As4 Cu2 Sr1 (No. 139) / HSEsol / volumetric mass density 5.66 g cm⁻³ / energy relative to competing phases 155 meV/atom
BaOs2O6 (I4122) / DFT (r2SCAN) / volumetric mass density 7.99 g cm⁻³ / cohesive energy 5.55 eV atom⁻¹
Li1 Pb1 Zr2 (No. 225) / DFT (r2SCAN) / enthalpy of formation -0.1 eV atom⁻¹
CsCl-type RbI / SCAN / volume per atom 43 Å³ per atom; vs measured: RbI (Fm-3m): volume 49.21 Å³/atom (diffraction)
γ-NaFeO2, P41212 before optimization / optB86b-vdW (remark: not the ground state) / net magnetic moment μ 1.2 μ_B/atom; vs measured: NaFeO2 (R-3m): saturation moment per atom 1.25 μB (in a saturating field, pulsed-field magnetization to 25 T)
ordered Cd0.8Zn0.2Te (No. 160) / bond-order (force field) / G_VRH 17.13 GPa / Young's modulus (Voigt–Reuss–Hill average) 44.98 GPa / elastic stiffness c11 64.55 GPa / elastic stiffness c12 29.49 GPa / elastic stiffness c13 25.64 GPa / elastic stiffness c33 69.61 GPa
ordered K0.5Na0.5GaH3 (No. 163) / DFT (r2SCAN) / volume per atom 16 Å³ per atom
Al2 C1 Nb3 (No. 213) / r²SCAN+rVV10 / net magnetic moment μ 0.0 μ_B/atom